[r2SCAN] YBiO3 (R-3): calculated VBM–CBM gap = 3.14 eV; vs measured: YBiO3 (defective fluorite-type cubic, Fm-3m): smallest direct gap 3.6 eV (film, spectroscopic ellipsometry and optical transmission)
[r2SCAN] Nb4NiRh4 (I4/mmm): λ_dip (reflectance) = 700 nm, reflectivity at the dip = 59 %